- Sc2GaC2 (space group I4/mmm): r2SCAN+rVV10 mean density of states in a window of roughly ±0.2 eV centred on EF 0.377 states/eV per atom
- Cu (space group Fm-3m), at 6 GPa: PBE mean density of states in a window of roughly ±0.2 eV centred on EF 0.301 states/eV per atom, average Fermi velocity 10.85 10⁵ m/s
- fcc Ir (space group Fm-3m), at 5 GPa: PBEsol mean density of states in a window of roughly ±0.2 eV centred on EF 0.875 states/eV per atom, average Fermi velocity 8.166 10⁵ m/s, Drude ħω_p (rms average over x, y and z) 10.87 eV, directionally averaged resistivity–mean free path product 3.644 10⁻¹⁶ Ω m² [lab value: Ir (Fm-3m): product of resistivity and mean free path 3.8 10⁻¹⁶ Ω m² (film, 295 K, by Fuchs' model, Fuchs-Sondheimer fit of resistivity against thickness)]
- (010) orthorhombic W2Mo surface (space group Fmmm, orthorhombic), film 4.5 angstroms in thickness: PBE mean density of states in a window of roughly ±0.2 eV centred on EF 0.989 states/eV per atom